{"compound": "HgWO₄", "space_group": "Pca2₁", "method": "r2SCAN+rVV10", "net magnetic moment μ [μB/atom]": 0.00}
{"compound": "TiVBi", "space_group": "I4/mmm", "method": "r2SCAN+rVV10", "net magnetic moment μ [μB/atom]": 0.00}
{"compound": "Rb₃TlPu₂Se₆", "space_group": "C2/m", "method": "r2SCAN+rVV10", "net magnetic moment μ [μB/atom]": 0.67}
{"compound": "Ba₂La₂CoTe₂O₁₂", "space_group": "R-3", "method": "r2SCAN+U", "net magnetic moment μ [μB/atom]": 0.00, "experiment": "saturation moment per atom = 0.1105 μB (powder, in a saturating field, 1.3 K, pulsed-field magnetisation)"}
{"compound": "NdAg₂Zn₂(AsO₄)₃", "space_group": "I4₁/acd", "method": "r²SCAN", "remark": "4f moments left out", "net magnetic moment μ [μB/atom]": 0.00}
{"compound": "BeHfN₂", "space_group": "P3m1", "method": "r²SCAN", "net magnetic moment μ [μB/atom]": 0.00}
{"compound": "NbCrAs2", "space_group": "P-3m1", "method": "r²SCAN", "net magnetic moment μ [μB/atom]": 0.86}
{"compound": "SiTeSe", "space_group": "R-3m", "method": "r2SCAN+rVV10", "net magnetic moment μ [μB/atom]": 0.00}
{"compound": "CaCoS₂O₈", "space_group": "C2/m", "system": "spin-parallel state", "method": "LDA+U", "net magnetic moment μ [μB/atom]": 0.25}
{"compound": "NaCa₄F₁₀", "space_group": "C2/m", "method": "r²SCAN", "net magnetic moment μ [μB/atom]": 0.07}
{"compound": "FeSc(BO₃)₂", "space_group": "R-3", "method": "r2SCAN+U", "net magnetic moment μ [μB/atom]": 0.00}
{"compound": "SrCaSi₂F₁₂", "space_group": "R-3m", "method": "r²SCAN", "net magnetic moment μ [μB/atom]": 0.00}